DFT results

At the DFT (r2SCAN) level, LiNbO3-type zinc metastannate in R3c, No. 161 shows a lattice thermal conductivity along a at 300 K by the Boltzmann equation in r2SCAN of 7.69 W/(m K), a lattice thermal conductivity along b at 300 K by the Boltzmann equation in r2SCAN of 7.69 W/(m K), a lattice thermal conductivity along c at 300 K by the Boltzmann equation in r2SCAN of 8.82 W/(m K), a free path beyond which half of the heat is carried at 300 K by the Boltzmann equation in r2SCAN of 59.8 nm, a mean lattice thermal conductivity with one isotope of each element at 300 K by the Boltzmann equation in r2SCAN of 8.17 W/(m K) and a share of the heat-carrying phonons' scattering that is by four-phonon collisions at 300 K by the Boltzmann equation in r2SCAN of 12.4 %.

At the DFT (r2SCAN) level, monoclinic Cu2ZnSiSeS3 in Cm, No. 8 shows a lattice thermal conductivity along a at 300 K by the Boltzmann equation in r2SCAN of 7.43 W/(m K), a lattice thermal conductivity along b at 300 K by the Boltzmann equation in r2SCAN of 6.54 W/(m K), a lattice thermal conductivity along c at 300 K by the Boltzmann equation in r2SCAN of 6.65 W/(m K), a free path beyond which half of the heat is carried at 300 K by the Boltzmann equation in r2SCAN of 166.1 nm, a mean lattice thermal conductivity with one isotope of each element at 300 K by the Boltzmann equation in r2SCAN of 6.93 W/(m K) and a share of the heat-carrying phonons' scattering that is by four-phonon collisions at 300 K by the Boltzmann equation in r2SCAN of 12.2 %.

According to DFT (r2SCAN), In7Te10 in R32 has a lattice thermal conductivity along a at 300 K by the Boltzmann equation in r2SCAN of 0.59 W/(m K), a lattice thermal conductivity along b at 300 K by the Boltzmann equation in r2SCAN of 0.59 W/(m K), a lattice thermal conductivity along c at 300 K by the Boltzmann equation in r2SCAN of 0.89 W/(m K), a free path beyond which half of the heat is carried at 300 K by the Boltzmann equation in r2SCAN of 70.0 nm, a mean lattice thermal conductivity with one isotope of each element at 300 K by the Boltzmann equation in r2SCAN of 0.69 W/(m K) and a share of the heat-carrying phonons' scattering that is by four-phonon collisions at 300 K by the Boltzmann equation in r2SCAN of 22.0 %.

At the DFT (r2SCAN) level, orthorhombic Li2SiS3 in Cmc21, No. 36 shows a lattice thermal conductivity along a at 300 K by the Boltzmann equation in r2SCAN of 4.94 W/(m K), a lattice thermal conductivity along b at 300 K by the Boltzmann equation in r2SCAN of 6.21 W/(m K), a lattice thermal conductivity along c at 300 K by the Boltzmann equation in r2SCAN of 7.41 W/(m K), a free path beyond which half of the heat is carried at 300 K by the Boltzmann equation in r2SCAN of 70.1 nm, a mean lattice thermal conductivity with one isotope of each element at 300 K by the Boltzmann equation in r2SCAN of 6.25 W/(m K) and a share of the heat-carrying phonons' scattering that is by four-phonon collisions at 300 K by the Boltzmann equation in r2SCAN of 14.2 %.

At the DFT (r2SCAN) level, wurtzite CdO in P63mc shows a lattice thermal conductivity along a at 300 K by the Boltzmann equation in r2SCAN of 11.97 W/(m K), a lattice thermal conductivity along b at 300 K by the Boltzmann equation in r2SCAN of 11.97 W/(m K), a lattice thermal conductivity along c at 300 K by the Boltzmann equation in r2SCAN of 17.42 W/(m K), a free path beyond which half of the heat is carried at 300 K by the Boltzmann equation in r2SCAN of 23.9 nm, a mean lattice thermal conductivity with one isotope of each element at 300 K by the Boltzmann equation in r2SCAN of 14.17 W/(m K) and a share of the heat-carrying phonons' scattering that is by four-phonon collisions at 300 K by the Boltzmann equation in r2SCAN of 17.0 %.

At the DFT (r2SCAN) level, tetragonal RbNa2AsO4 in I-42m, No. 121 shows a lattice thermal conductivity along a at 300 K by the Boltzmann equation in r2SCAN of 2.52 W/(m K), a lattice thermal conductivity along b at 300 K by the Boltzmann equation in r2SCAN of 2.52 W/(m K), a lattice thermal conductivity along c at 300 K by the Boltzmann equation in r2SCAN of 1.80 W/(m K), a free path beyond which half of the heat is carried at 300 K by the Boltzmann equation in r2SCAN of 12.6 nm, a mean lattice thermal conductivity with one isotope of each element at 300 K by the Boltzmann equation in r2SCAN of 2.28 W/(m K) and a share of the heat-carrying phonons' scattering that is by four-phonon collisions at 300 K by the Boltzmann equation in r2SCAN of 14.6 %.

At the r²SCAN+rVV10 level, orthorhombic silicon monosulfide (SiS) in Cmc21, No. 36 shows a lattice thermal conductivity along a at 300 K by the Boltzmann equation in r2SCAN of 21.44 W/(m K), a lattice thermal conductivity along b at 300 K by the Boltzmann equation in r2SCAN of 1.39 W/(m K), a lattice thermal conductivity along c at 300 K by the Boltzmann equation in r2SCAN of 16.38 W/(m K), a free path beyond which half of the heat is carried at 300 K by the Boltzmann equation in r2SCAN of 22.5 nm, a mean lattice thermal conductivity with one isotope of each element at 300 K by the Boltzmann equation in r2SCAN of 13.23 W/(m K) and a share of the heat-carrying phonons' scattering that is by four-phonon collisions at 300 K by the Boltzmann equation in r2SCAN of 23.7 %.

According to DFT (r2SCAN), ZnInAlO4 in Cmcm has a lattice thermal conductivity along a at 300 K by the Boltzmann equation in r2SCAN of 14.31 W/(m K), a lattice thermal conductivity along b at 300 K by the Boltzmann equation in r2SCAN of 16.02 W/(m K), a lattice thermal conductivity along c at 300 K by the Boltzmann equation in r2SCAN of 20.88 W/(m K), a free path beyond which half of the heat is carried at 300 K by the Boltzmann equation in r2SCAN of 116.8 nm, a mean lattice thermal conductivity with one isotope of each element at 300 K by the Boltzmann equation in r2SCAN of 17.35 W/(m K) and a share of the heat-carrying phonons' scattering that is by four-phonon collisions at 300 K by the Boltzmann equation in r2SCAN of 7.5 %.

At the r²SCAN+rVV10 level, orthorhombic CaPb3Te4 in Cmmm, No. 65 shows a lattice thermal conductivity along a at 300 K by the Boltzmann equation in r2SCAN of 1.47 W/(m K), a lattice thermal conductivity along b at 300 K by the Boltzmann equation in r2SCAN of 1.38 W/(m K), a lattice thermal conductivity along c at 300 K by the Boltzmann equation in r2SCAN of 1.60 W/(m K), a free path beyond which half of the heat is carried at 300 K by the Boltzmann equation in r2SCAN of 13.5 nm, a mean lattice thermal conductivity with one isotope of each element at 300 K by the Boltzmann equation in r2SCAN of 1.49 W/(m K) and a share of the heat-carrying phonons' scattering that is by four-phonon collisions at 300 K by the Boltzmann equation in r2SCAN of 14.6 %.

At the DFT (r2SCAN) level, orthorhombic barium disilicide shows a lattice thermal conductivity along a at 300 K by the Boltzmann equation in r2SCAN of 1.31 W/(m K), a lattice thermal conductivity along b at 300 K by the Boltzmann equation in r2SCAN of 1.59 W/(m K), a lattice thermal conductivity along c at 300 K by the Boltzmann equation in r2SCAN of 1.43 W/(m K), a free path beyond which half of the heat is carried at 300 K by the Boltzmann equation in r2SCAN of 33.9 nm, a mean lattice thermal conductivity with one isotope of each element at 300 K by the Boltzmann equation in r2SCAN of 1.45 W/(m K) and a share of the heat-carrying phonons' scattering that is by four-phonon collisions at 300 K by the Boltzmann equation in r2SCAN of 4.9 %. When it is measured, the thermal conductivity is 1.6 W/(m K) (polycrystal, 295 K) and the thermal conductivity is 1.55 W/(m K) (293 K).

According to DFT (r2SCAN), cubic Zn4Se3S in P-43m, No. 215 has a lattice thermal conductivity along a at 300 K by the Boltzmann equation in r2SCAN of 16.89 W/(m K), a lattice thermal conductivity along b at 300 K by the Boltzmann equation in r2SCAN of 16.89 W/(m K), a lattice thermal conductivity along c at 300 K by the Boltzmann equation in r2SCAN of 16.89 W/(m K), a free path beyond which half of the heat is carried at 300 K by the Boltzmann equation in r2SCAN of 252.8 nm, a mean lattice thermal conductivity with one isotope of each element at 300 K by the Boltzmann equation in r2SCAN of 17.59 W/(m K) and a share of the heat-carrying phonons' scattering that is by four-phonon collisions at 300 K by the Boltzmann equation in r2SCAN of 15.0 %.

At the DFT (r2SCAN) level, orthorhombic CsBaSb in Pnma, No. 62 shows a lattice thermal conductivity along a at 300 K by the Boltzmann equation in r2SCAN of 0.63 W/(m K), a lattice thermal conductivity along b at 300 K by the Boltzmann equation in r2SCAN of 1.07 W/(m K), a lattice thermal conductivity along c at 300 K by the Boltzmann equation in r2SCAN of 0.84 W/(m K), a free path beyond which half of the heat is carried at 300 K by the Boltzmann equation in r2SCAN of 15.0 nm, a mean lattice thermal conductivity with one isotope of each element at 300 K by the Boltzmann equation in r2SCAN of 0.85 W/(m K) and a share of the heat-carrying phonons' scattering that is by four-phonon collisions at 300 K by the Boltzmann equation in r2SCAN of 15.0 %.

At the DFT (r2SCAN) level, monoclinic InAl3N4 in Cm, No. 8 shows a lattice thermal conductivity along a at 300 K by the Boltzmann equation in r2SCAN of 70.09 W/(m K), a lattice thermal conductivity along b at 300 K by the Boltzmann equation in r2SCAN of 109.17 W/(m K), a lattice thermal conductivity along c at 300 K by the Boltzmann equation in r2SCAN of 77.32 W/(m K), a free path beyond which half of the heat is carried at 300 K by the Boltzmann equation in r2SCAN of 329.3 nm, a mean lattice thermal conductivity with one isotope of each element at 300 K by the Boltzmann equation in r2SCAN of 85.71 W/(m K) and a share of the heat-carrying phonons' scattering that is by four-phonon collisions at 300 K by the Boltzmann equation in r2SCAN of 2.7 %.

According to r²SCAN+rVV10, SrCaMgP2 in Cmc21 has a lattice thermal conductivity along a at 300 K by the Boltzmann equation in r2SCAN of 4.44 W/(m K), a lattice thermal conductivity along b at 300 K by the Boltzmann equation in r2SCAN of 2.59 W/(m K), a lattice thermal conductivity along c at 300 K by the Boltzmann equation in r2SCAN of 3.32 W/(m K), a free path beyond which half of the heat is carried at 300 K by the Boltzmann equation in r2SCAN of 36.5 nm, a mean lattice thermal conductivity with one isotope of each element at 300 K by the Boltzmann equation in r2SCAN of 3.49 W/(m K) and a share of the heat-carrying phonons' scattering that is by four-phonon collisions at 300 K by the Boltzmann equation in r2SCAN of 5.1 %.

According to DFT (r2SCAN), Zr3N4 in Pnma has a lattice thermal conductivity along a at 300 K by the Boltzmann equation in r2SCAN of 3.04 W/(m K), a lattice thermal conductivity along b at 300 K by the Boltzmann equation in r2SCAN of 8.06 W/(m K), a lattice thermal conductivity along c at 300 K by the Boltzmann equation in r2SCAN of 3.66 W/(m K), a free path beyond which half of the heat is carried at 300 K by the Boltzmann equation in r2SCAN of 10.6 nm, a mean lattice thermal conductivity with one isotope of each element at 300 K by the Boltzmann equation in r2SCAN of 5.00 W/(m K) and a share of the heat-carrying phonons' scattering that is by four-phonon collisions at 300 K by the Boltzmann equation in r2SCAN of 7.6 %.

At the r²SCAN+rVV10 level, tetragonal BeCdGe2As4 in I-42m, No. 121 (remark: without scattering by electrons) shows a lattice thermal conductivity along a at 300 K by the Boltzmann equation in r2SCAN of 17.55 W/(m K), a lattice thermal conductivity along b at 300 K by the Boltzmann equation in r2SCAN of 17.55 W/(m K), a lattice thermal conductivity along c at 300 K by the Boltzmann equation in r2SCAN of 12.64 W/(m K), a mean lattice thermal conductivity with one isotope of each element at 300 K by the Boltzmann equation in r2SCAN of 16.49 W/(m K) and a lattice thermal conductivity in its best direction at 300 K by the Boltzmann equation in r2SCAN of 17.55 W/(m K).